Simulation summary

We ran r2SCAN+U on NaMn2H2Si3BO11 (space group P-1) and found that its bulk modulus is 84 GPa.
When Al2C (space group R-3m) is calculated with r2SCAN+D4, the bulk modulus is 132 GPa.
When La8RhIrPt2 (space group P2/m) is calculated with r²SCAN, the bulk modulus is 26 GPa.
When spinel CoCr2O4 (space group Fd-3m) is calculated with r2SCAN+U, the bulk modulus is 198 GPa. Experimentally, CoCr2O4 (Fd-3m) has a bulk modulus of 209 GPa (powder, synchrotron XRD in diamond anvil cell).
When Al4NP3 (space group R3m) is calculated with optB88-vdW, the bulk modulus is 94 GPa.
We ran r2SCAN+U on SrCaMnO4 (space group I4mm) and found that its bulk modulus is 147 GPa.
We ran r²SCAN on La4Co5Ir (space group C2/m) and found that its bulk modulus is 62 GPa.
We ran r²SCAN on Th2SbTe (space group R-3m) and found that its bulk modulus is 83 GPa.
When BaSb2F12 (space group P-1) is calculated with r2SCAN+rVV10, the bulk modulus is 28 GPa.
We ran r2SCAN+rVV10 on barium bromosilicate (space group C2/c) and found that its bulk modulus is 37 GPa.
When KNa2Ni2O4 (space group P21/c) is calculated with r2SCAN+U, the bulk modulus is 60 GPa.
When cubic BaPbO3 (space group Pm-3m) is calculated with r²SCAN, the bulk modulus is 121 GPa.
We ran r2SCAN+rVV10 on AmS2Cl2 (space group C2/m) and found that its bulk modulus is 17 GPa.
We ran LDA on ordered Sn0.5Ge0.5 (space group Pmma) and found that its bulk modulus is 54 GPa.
We ran GGA-PBEsol on Mg4IrPtIn2 (space group P-6m2) and found that its bulk modulus is 92 GPa.
We ran r2SCAN+rVV10 on La5As4S (space group Immm) and found that its bulk modulus is 75 GPa.
When YIr4Ge6 (space group I-42m) is calculated with r²SCAN, the bulk modulus is 168 GPa.
We ran r²SCAN on Au3InSb2 (space group I4/mmm) and found that its bulk modulus is 79 GPa.
When C12H15NO5 (space group P21) is calculated with r2SCAN+rVV10, the bulk modulus is 15 GPa.
We ran SCAN on perovskite NaOsO3 and found that its bulk modulus is 177 GPa. In experiments on it, the bulk modulus is 152 GPa (orthorhombic perovskite, synchrotron XRD compression to 41 GPa).
When C4H7O4N7 (space group P-1) is calculated with r2SCAN+rVV10, the bulk modulus is 16 GPa.
We ran GGA-PBEsol on Hf17Pd6Cu2 (space group I4/mmm) and found that its bulk modulus is 141 GPa.
When Nb4ZnGeC2 (space group P-6m2) is calculated with r²SCAN, the bulk modulus is 180 GPa.
When IrPd3Al4 (space group P4/mmm) is calculated with r²SCAN, the bulk modulus is 188 GPa.
We ran r²SCAN on TiCo2Cu (space group P4/mmm) and found that its bulk modulus is 188 GPa.
When SrCo2(PO4)2 (space group P-1) is calculated with r2SCAN+U, the bulk modulus is 64 GPa.
We ran r²SCAN on V4O9 (space group Pnma) and found that its bulk modulus is 119 GPa.
When SrCu4SbP2 (space group P4/mmm) is calculated with r²SCAN, the bulk modulus is 73 GPa.
When RbBa2Bi2O7 (space group I4/mmm) is calculated with r²SCAN, the bulk modulus is 99 GPa.
When KU2O6 (space group Fm-3m) is calculated with r²SCAN, the bulk modulus is 131 GPa.
We ran rVV10 on C3H5NTe2 (space group P-1) and found that its bulk modulus is 12 GPa.
We ran r²SCAN on FeBe2Si3 (space group I4cm) and found that its bulk modulus is 140 GPa.